Calculated properties

Crystal & Space group & Case & Method & Remark & Result & expt. \\
\hline
AlB2-type VB2 & P6/mmm, #191 & under +4.5% shear between [0001] and [11-20] & DFT (PBEsol) & - & calculated bandgap 0.0 eV & unstrained VB2 (P6/mmm): band gap = 0 eV (a metal, no gap) \\
CdI2-type PdTe2 & - & -4.5% uniaxial deformation along [11-20], cell otherwise fixed & DFT (PBE) & - & electronic density of states near the Fermi level (within about 0.2 eV) 0.477 states/eV per atom; average electron speed at the Fermi level 6.931 10⁵ m/s; total energy per atom referenced to zero strain 17.17 meV atom⁻¹; uniaxial stress (tension positive) -4.977 GPa & - \\
DyRh2Sn & I4/mmm, #139 & - & r2SCAN meta-GGA & 4f moments left out & magnetization M 0.0 μ_B/atom & - \\
PtPbBi & P213, #198 & - & r2SCAN meta-GGA & - & formation enthalpy -0.2 eV per atom & - \\
HfTiNb2C2N2 & P3m1 & 1 + 1 superlattice & PET-OMAD-S (machine-learned potential) & - & polycrystalline shear modulus in the Voigt-Reuss-Hill approximation 131.7 GPa; aggregate Young's modulus Y (VRH) 338.3 GPa; C11 472.6 GPa; C12 173.9 GPa; C13 134.3 GPa; C33 528.0 GPa & - \\
BeI2 & C2/c, #15 & - & PBEsol0 & - & calculated largest Eg near the Fermi energy 5.399 eV; calculated energy separation between the highest filled and lowest empty states 5.399 eV & - \\
MgZnBiI & P3m1, #156 & - & SevenNet-0 (machine-learned potential) & doubtful: it relaxed to a cell whose proportions differ from the given one's by over 8% & softest optical mode frequency at q = 0 (negative if unstable) 31.54 1/cm & - \\
BaSc2F8 & Fm-3m, #225 & - & DFT-LDA & - & ρ 2.27 g/cc & - \\
romarchite (SnO) & - & - & r2SCAN+D3(BJ) & - & a 3.799 angstrom; unit-cell parameter c 4.765 angstrom & a = 3.802, c = 4.836 Å (litharge type (B10), 299 K) \\
Tl2Cu3Pd2PtO8 & C2/c, #15 & - & a study of an altermagnet's splitting in HSE06 (with r2SCAN+rVV10's k-mesh correction) & from a coarse k-mesh & HSE06 mean altermagnetic band splitting 0.112 eV & - \\
ZrTi3N2 & Amm2, #38 & - & DFT (PBEsol) & - & softest optical mode frequency at q = 0 (negative if unstable) 73.10 1/cm; total EPC strength λ 0.358; electron mean free path (EMFP) at room temperature 5.287 nm & - \\
fluorite-type ScH2 & - & - & DFT (PBEsol) & - & Allen–Dynes logarithmic average frequency 42.5 meV; λ⟨ω²⟩ 1391 meV² & - \\